| Crystal | Space group | Case | Functional | Result | measured |
|---|---|---|---|---|---|
| Rb3CuBr5 | Ibam | - | r2SCAN+rVV10 | nearest neighbours (Cu–Br) 2.37 Å; nearest neighbours (Rb–Br) 3.32 Å | - |
| hexagonal titanium diboride | - | - | DFT (PBEsol) | volume 8.4 Å³/atom | volume 8.59 Å³/atom (diffraction) |
| Nb1 Ti1 Zn2 | P4/mmm | - | DFT (r2SCAN) | density of states within about 0.2 eV of the Fermi level 0.612 states/eV per atom; mean Fermi velocity 4.304 10⁵ m/s; Drude plasma energy (mean over directions) 4.873 eV; Drude plasma energy (in the basal plane) 5.298 eV; Drude plasma energy (along c) 3.889 eV; resistivity times mean free path, ρλ (mean over directions) 10.46 10⁻¹⁶ Ω m² | - |
| Sb1 Zr5 | Cmmm | - | DFT (r2SCAN) | reflectance (450 nm) 55 %; reflectance (550 nm) 52 %; reflectance (633 nm) 51 %; reflectance (650 nm) 52 % | - |
| Al3 Cr1 Na4 O28 P8 | P1 | - | r2SCAN+U | calculated least direct gap 3.84 eV | - |
| Cs2 F5 Zn1 | P4/mmm | - | DFT-LDA | lowest optical phonon at the zone centre (negative if imaginary) 64.93 cm⁻¹ | - |
| As2 Cd1 K4 | R$\bar{3}$m | - | DFT (r2SCAN) | mean electron effective mass 0.26 m_e | - |
| N1 Ni4 Zn1 | C2/c | - | DFT (r2SCAN) | mean interband ε2 from 800 to 2500 nm 36 | - |
| Cd1 Mg2 O3 | Immm | - | hybrid DFT (HSE06) | calculated least direct gap 4.16 eV | - |
| BiF3 | P321 | no spin | r2SCAN0 | calculated least direct gap 7.97 eV; density 8.73 g/cm³ | BiF3 (phase not stated): density 8.25 g/cm³ (293 K) |
| WO2F | Pc | - | r2SCAN+U | energy above hull 0.0 meV/atom; density 6.73 g/cm³ | - |
| Al1 N1 O1 Sr1 | Pca2$_1$ | - | DFT (r2SCAN) | electron Frohlich coupling 1.81; electron polaron binding 103 meV; electron polaron mass 0.53 m_e; hole Frohlich coupling 4.48; hole polaron binding 267 meV; hole polaron mass 7.7 m_e | - |